Values from experiment

composition & method & unit cell volume [Å³] \\
\hline
La3RuBr3 (I4132, 56 atoms per cell, 293 K, diffraction) & experiment & 1782 \\
HgTe (F-43m, Z = 4) & experiment & 269.6 \\
Sr4OI6 (hexagonal, P63mc, 22 atoms per cell, X-ray diffraction) & experiment & 757.5 \\
(NH4)2CuCl4(H2O)2 (P42/mnm, 42 atoms per cell) & experiment & 457.4 \\
Na3PaF8 (I4/mmm, 24 atoms per cell, diffraction) & experiment & 331 \\
CoIn2 (Fddd, 48 atoms per cell, 295 K, X-ray diffraction) & experiment & 890.1 \\
C14H14CuN4O6 (P-1, 39 atoms per cell, 200 K, diffraction) & experiment & 405 \\
SnPH5NO4F (Pnma, Z = 4, diffraction) & experiment & 544.5 \\